First-principles data

crystal & space group & system & functional & remark & result & experimental value \\
\hline
hcp cadmium & - & at p = 4 GPa & MS2 & doubtful: the cell's symmetry or starting geometry may have kept it from a lower structure & volume 19.6 Å³ per atom & Cd (P63/mmc) at ambient pressure: volume = 21.59 Å³/atom (diffraction) \\
D022 vanadium trialuminide & - & -0.8% [110] uniaxial strain & DFT-PBE & - & volume 14.6 Å³ per atom & - \\
hcp Y & P63/mmc & - & DFT-PBE & - & density of states within about 0.2 eV of the Fermi level 1.942 states/eV per atom; Drude plasma energy (mean over directions) 4.138 eV; Drude plasma energy (in the basal plane) 3.469 eV; Drude plasma energy (along c) 5.226 eV; resistivity times mean free path, ρλ (mean over directions) 9.874 10⁻¹⁶ Ω m²; resistivity times mean free path, ρλ (in the basal plane) 14.13 10⁻¹⁶ Ω m² & - \\
cubic RbRuO$_{3}$ (rubidium ruthenium oxide) & Pm-3m & - & DFT-r2SCAN & - & calculated least direct gap 0.18 eV & - \\
rhombohedral ordered InSe$_{0.5}$S$_{0.5}$ & R3m & at p = 6 GPa & DFT (LDA) & - & volume 23.7 Å³ per atom & - \\
orthorhombic LiMgTaO$_{4}$ (lithium magnesium tantalum oxide) & Cmcm & - & DFT-r2SCAN & - & density 5.68 g/cm³; energy above competing phases 109 meV/atom; cohesive energy 6.06 eV/atom & - \\
ullmannite-type IrSbS & - & - & r²SCAN+rVV10 & - & density-of-states mass of the electrons 6.59 mₑ; electron mass in the lightest direction 1.60 mₑ; electron mass in the heaviest direction 1.60 mₑ; electrons' distance to the next band at their edge 0.30 eV; density-of-states mass of the holes 2.81 mₑ; hole mass in the lightest direction 0.54 mₑ & - \\
orthorhombic CsRbMoSe$_{4}$ (cesium rubidium molybdenum selenide) & Pnma & - & DD-r²SCANH with spin-orbit coupling & - & calculated band gap 2.17 eV & - \\